{"formula": "GaTe4(NH2)", "sg": "P1", "xc": "HSE06+D3", "calculated minimum direct band gap [eV]": 1.65, "ρ_calc [g/cm^3]": 5.59, "energy relative to the most stable decomposition products [meV atom⁻¹]": 28}
{"formula": "CsAg2BS3", "sg": "Pmmn", "xc": "HSE06", "calculated minimum direct band gap [eV]": 2.16}
{"formula": "BaH2", "sg": "P63/mmc", "xc": "HSE06", "calculated minimum direct band gap [eV]": 3.73}
{"formula": "Ba2PtThO6", "sg": "Fm-3m", "xc": "HSE06", "calculated minimum direct band gap [eV]": 4.19, "ρ_calc [g/cm^3]": 8.59}
{"formula": "SrCaCo2O5", "sg": "P1", "xc": "r2SCAN+U", "calculated minimum direct band gap [eV]": 0.78}
{"formula": "TlAuS2", "sg": "C2/m", "xc": "HSE06", "calculated minimum direct band gap [eV]": 0.64}
{"formula": "RbSb(BF4)F3", "sg": "R3", "xc": "HSE06", "calculated minimum direct band gap [eV]": 7.26}
{"formula": "AgCu2TaTe4", "sg": "P-42m", "xc": "HSE06", "calculated minimum direct band gap [eV]": 2.25}
{"formula": "Ba2BiF", "sg": "C2/c", "xc": "r2SCAN", "calculated minimum direct band gap [eV]": 1.02}
{"formula": "BeCrO4", "sg": "I-4", "xc": "r2SCAN+U", "calculated minimum direct band gap [eV]": 2.88}
{"formula": "HP-Bi2O3", "xc": "PBE", "calculated minimum direct band gap [eV]": 1.64, "lab value": "Bi2O3 (β, tetragonal, P-421c): band gap = 2.58 eV"}
{"formula": "alpha-CsReO4", "sg": "I41/amd", "xc": "HSE06", "calculated minimum direct band gap [eV]": 5.89}
{"formula": "Hf2TaO2N3", "sg": "Cmcm", "xc": "HSE06", "calculated minimum direct band gap [eV]": 3.02}
{"formula": "RbLiAl2Se4", "sg": "P31", "xc": "HSEsol", "calculated minimum direct band gap [eV]": 3.73, "ρ_calc [g/cm^3]": 3.70}
{"formula": "Sc3SeBr7", "sg": "P3m1", "xc": "HSE06", "calculated minimum direct band gap [eV]": 3.45}
{"formula": "RbICl", "sg": "I4/mmm", "xc": "HSE06", "calculated minimum direct band gap [eV]": 2.94}
{"formula": "spinel CdAl2Se4", "xc": "HSE06", "calculated minimum direct band gap [eV]": 2.44, "lab value": "CdAl2Se4 (I-4): band gap = 3.08 eV (13 K, optical energy gap)"}
{"formula": "La4Bi2S9", "sg": "Pnma", "xc": "HSE06", "calculated minimum direct band gap [eV]": 1.70}
{"formula": "Li4Mg2P2Te", "sg": "P3m1", "xc": "r2SCANh", "calculated minimum direct band gap [eV]": 3.37, "ρ_calc [g/cm^3]": 2.55, "energy relative to the most stable decomposition products [meV atom⁻¹]": 38}
{"formula": "CaMn2P2", "sg": "P-3m1", "xc": "HSE06", "calculated minimum direct band gap [eV]": 2.06}
{"formula": "Rb2PdCl6", "sg": "P-3m1", "xc": "HSE06", "calculated minimum direct band gap [eV]": 2.44}
{"formula": "Ba3MgSi2O8", "sg": "P-3m1", "xc": "HSE06", "calculated minimum direct band gap [eV]": 6.76, "ρ_calc [g/cm^3]": 5.18, "energy relative to the most stable decomposition products [meV atom⁻¹]": 16}
{"formula": "Li2SnF6", "sg": "P-31m", "xc": "HSE06", "calculated minimum direct band gap [eV]": 7.90}
{"formula": "CsCuS", "sg": "Cmcm", "xc": "HSE06", "calculated minimum direct band gap [eV]": 2.77, "ρ_calc [g/cm^3]": 3.65, "energy relative to the most stable decomposition products [meV atom⁻¹]": -35}
{"formula": "RhF6", "sg": "R-3", "xc": "HSE06", "calculated minimum direct band gap [eV]": 2.83}
{"formula": "KNaAl2H8", "sg": "R-3", "xc": "HSE06", "calculated minimum direct band gap [eV]": 6.29}
{"formula": "PtI2", "sg": "Pnnm", "xc": "HSE06", "calculated minimum direct band gap [eV]": 2.39}
{"formula": "PdPtSe2", "sg": "Pmmm", "xc": "HSE06", "calculated minimum direct band gap [eV]": 0.80}
{"formula": "SbSeI", "sg": "Pnma", "xc": "HSE06", "calculated minimum direct band gap [eV]": 2.07}
{"formula": "DyLuS3", "sg": "Pnma", "xc": "HSE06", "remark": "4f levels left out", "calculated minimum direct band gap [eV]": 1.42}
{"formula": "K2Mg(TeO3)2", "sg": "R-3m", "xc": "HSE06", "calculated minimum direct band gap [eV]": 5.12}
{"formula": "PbClF", "sg": "P-62m", "xc": "HSE06", "calculated minimum direct band gap [eV]": 4.30, "lab value": "PbClF (P4/nmm): band gap = 5.2 eV (single crystal, reflection spectroscopy)"}